Simulation summary

orthorhombic Ho3SbO7 in #63
functional: r2SCAN meta-GGA
volume: 13.0 Å³/atom

InSbS in C2/m, self-trapped hole
functional: r2SCAN+rVV10
remark: no self-trapped carrier was found
trapping energy: 0.00 eV

orthorhombic WSi2C3 in #44, +0.75% uniaxial strain parallel to [001]
functional: rSCAN
density of states within about 0.2 eV of the Fermi level: 0.373 states/eV per atom

orthorhombic copper(I) sulfate in #70
functional: DD-r2SCANH with spin-orbit coupling
computed band gap: 4.10 eV

tetragonal V3Fe2 in #123
functional: r2SCAN meta-GGA
unscreened plasma energy of free electrons: 4.34 eV
least unscreened plasma energy over polarisations: 3.33 eV
lowest plasmon: 15.97 eV
sunlight absorbed by an opaque piece: 40 %
daylight through a 10 nm film: 22 %
width of hyperbolic range: 0.00 eV

tetragonal perovskite strontium hafnate, point defect V(Hf)
functional: r2SCAN with HSE06 band edges
remark: The perfect crystal gains by a distortion that a defect or a carrier set off in another calculation, so it is probably unstable at 0 K, and these numbers are for the undistorted form
zero phonon line (electron capture at charge 0): 3.86 eV
relaxation energy (electron capture at charge 0): 3.45 eV

orthorhombic DyGa in #63
functional: r2SCAN meta-GGA
unscreened plasma energy of free electrons: 3.20 eV
least unscreened plasma energy over polarisations: 2.59 eV
lowest plasmon: 13.63 eV
sunlight absorbed by an opaque piece: 51 %
daylight through a 10 nm film: 34 %
width of hyperbolic range: 0.00 eV

Mo3Ge2Si4 in I4/mmm, (001) surface, 11.9 Å film
functional: HSE06 hybrid DFT
remark: doubtful: it includes the strain energy of another functional's geometry
surface energy: 2.68 J/m2

alpha-MoO3 in Pnma, at 300 K
functional: r2SCAN+rVV10
median speed (heat carriers along the worst direction): 2.0 km/s
median lifetime (heat carriers along the worst direction): 25 ps

hexagonal tungsten disilicide, holes
functional: r2SCAN + SOC
remark: The undoped crystal's own electrons and holes change the coefficient by 10 μV/K or more up to 10¹⁹ per cm³ at 300 K, up to 10²⁰ at 600 K and up to 10²⁰ at 900 K, and the second set's often at heavier doping and lower temperature too. Those values, of which some even have their sign reversed, hang on the gap, and on giving electrons and holes the same relaxation time. HSE06 gives these bands a gap of 0.41 eV
highest power factor over relaxation time (with a coefficient of at least 100 microvolt per K, 300 K): 8.7 ×10¹⁰ W/(m K² s)
highest power factor over relaxation time (with a coefficient of at least 100 microvolt per K, 600 K): 33 ×10¹⁰ W/(m K² s)

tetragonal RuNiGe2 in #123
functional: r2SCAN-L
density of states within about 0.2 eV of the Fermi level: 0.524 states/eV per atom
mean Fermi velocity: 4.090 10⁵ m/s

orthorhombic Cd4Te3Se in #25
functional: Boltzmann equation in r2SCAN+rVV10
share of the lattice thermal conductivity that is tunnelling between modes at 300 K by the Boltzmann equation in r2SCAN: 3.05 %
ratio of the best direction's lattice thermal conductivity to the worst's at 300 K by the Boltzmann equation in r2SCAN: 1.13
lattice thermal conductivity in its worst direction at 300 K by the Boltzmann equation in r2SCAN: 3.47 W/(m K)
mean width of the phonons, as a share of their frequency, in r2SCAN with dispersion forces at 300 K: 3.1 %
mean lattice thermal conductivity at 300 K by the Boltzmann equation in r2SCAN: 3.66 W/(m K)

orthorhombic MoCrP2 in #44
functional: r2SCAN meta-GGA
nearest neighbours (Cr–P): 2.39 Å
nearest neighbours (Mo–P): 2.43 Å

orthorhombic Ca2Co4B4ON in #65
functional: r2SCAN meta-GGA
lowest optical phonon at the zone centre (negative if imaginary): 175.3 cm⁻¹

orthorhombic copper germanium sulfide in #43, (010) surface plane, t_film = 16.7 Å
functional: HSE12s
computed band gap: 1.59 eV
expt.: bulk Cu2GeS3 (Cc): band gap 1.59 eV (exciton photoluminescence)

monoclinic IrAgBi2O8 in #10
functional: GGA-PBEsol
density of states within about 0.4 eV of the Fermi level: 0.449 states/eV per atom

orthorhombic potassium gallium hydride in #62, point defect Si(Ga)
functional: r2SCAN with HSE06 band edges
transition level above valence band (+1/-1): 4.54 eV
transition level below conduction band (+1/-1): 1.70 eV

MgAg2Au2 in C2/m
functional: r2SCAN meta-GGA
permittivity at 633 nm (ε1): -17
permittivity at 633 nm (ε2): 5.8

BiNF3 in C2/c
functional: r2SCAN+rVV10
nearest neighbours (N–N): 1.09 Å
nearest neighbours (Bi–F): 2.09 Å

orthorhombic Sr3WP4 in #61
functional: r2SCAN meta-GGA
energy of formation: -1.01 eV/atom

ZnVCl4 in P2/m
functional: HSE06 hybrid DFT
sizes of the largest moments within atomic spheres (V): 2.48 μB

trigonal In3GaB2Sb6 in #156
functional: PET-OMat-S+D3(BJ) (machine-learned potential)
lowest optical phonon at the zone centre (negative if imaginary): 12.41 cm⁻¹

NiPtAs2 in P-3m1
functional: SevenNet-0 (machine-learned potential)
lowest optical phonon at the zone centre (negative if imaginary): 32.79 cm⁻¹

YNi2Sn2 in I4/mmm
functional: r2SCAN meta-GGA
interband ε2 (0.5 eV): 42
interband ε2 (0.75 eV): 26
interband ε2 (1 eV): 13
interband ε2 (1.25 eV): 13
interband ε2 (1.5 eV): 10
interband ε2 (2 eV): 9.2

rhombohedral calcium nitride in #167
functional: r2SCAN meta-GGA
density: 2.72 g/cm³
energy above competing phases: 17 meV/atom
cohesive energy: 4.10 eV/atom
expt.: Ca3N2 (Ia-3): density 2.62 g/cm³

monoclinic zirconium titanate in #11, (4+4) SL
functional: r2SCAN meta-GGA
computed band gap: 2.95 eV
expt.: ZrTiO4 (alloy, Pbcn): band gap 3.65 eV (diffuse reflectance at room temperature)

monoclinic K2ThS3 in #12
functional: r2SCAN+rVV10
mean Bader basin volume (K): 21.3 Å³
mean Bader basin volume (Th): 21.3 Å³
mean Bader basin volume (S): 35.9 Å³

trigonal MgZn3Se3Te in #156
functional: HSE06 hybrid DFT
energy of formation: -0.92 eV/atom

rhombohedral CdInPSe in #160
functional: GGA-PBEsol
lowest optical phonon at the zone centre (negative if imaginary): 41.41 cm⁻¹
mean lattice thermal conductivity at 300 K: 10.12 W/(m K)
lattice thermal conductivity across the c axis at 300 K: 9.764 W/(m K)
mean lattice thermal conductivity at 300 K with a single isotope of each element: 10.30 W/(m K)

K2Cd2STeSe in Cm
functional: r2SCAN meta-GGA
shear modulus (Hill average): 9.02 GPa
Young's modulus (Hill average): 23.65 GPa
energy of mixing from K2Cd2STe2 and K2Cd2SSe2 in the C2/m structure: 6.062 meV/atom
Poisson's ratio (Hill average): 0.311
longitudinal speed of sound in a polycrystal: 2.850 km/s
transverse speed of sound in a polycrystal: 1.492 km/s

hexagonal Ca3BiN in #194
functional: r2SCAN+rVV10
hole mass (in the ab plane): 0.48 m_e
hole mass (along c): 0.10 m_e

monoclinic Sn2WO5 in #14, n-type carriers
functional: HSE06 hybrid DFT
highest power factor over relaxation time (300 K): 6.1 ×10¹⁰ W/(m K² s)
highest power factor over relaxation time (600 K): 9.2 ×10¹⁰ W/(m K² s)
highest power factor over relaxation time (900 K): 11 ×10¹⁰ W/(m K² s)